GFN1-xTB (tight binding) run on rock-salt PbSe [Fm-3m], +3% uniaxial strain along [001] finished: volume = 26.8 Å³ per atom [observed: unstrained PbSe (Fm-3m): volume 28.67 Å³/atom (298 K, diffraction)]
DFT-PBE run on Mg3Ta6O11 [P-3m1] finished: volume = 12.1 Å³ per atom
DFT-PBE run on cubic Cs3KF4 [Pm-3m] finished: volume = 26.7 Å³ per atom
r2SCAN+rVV10 run on orthorhombic ZnBeBr4 [I222] finished: volume = 28.2 Å³ per atom
DFT-PBEsol run on hexagonal TaNb5N6 [P-62m] finished: volume = 10.4 Å³ per atom
MS2 run on B2 RuAl [Pm-3m], at 6 GPa finished: volume = 12.9 Å³ per atom [observed: RuAl (Pm-3m) at ambient pressure: volume 13.39 Å³/atom (diffraction)]
DFT-r2SCAN run on trigonal lithium strontium vanadate (LiSrVO4) [P31c] finished: volume = 13.6 Å³ per atom
DFT-r2SCAN run on rhombohedral NiMo2O7 [R-3] finished: volume = 17.8 Å³ per atom
DFT-r2SCAN run on trigonal Cs2Pd2Pt [P-3m1] finished: volume = 41.1 Å³ per atom
MACE-MPA-0+D3(BJ) (machine-learned potential) run on orthorhombic TiNiGe [Pnma] finished: volume = 13.6 Å³ per atom
DFT-r2SCAN run on monoclinic (SOCl2)2(Cl2) [C2/m] finished: volume = 28.9 Å³ per atom
DFT-r2SCAN run on tetragonal CsNaTe [P4/nmm] finished: volume = 40.7 Å³ per atom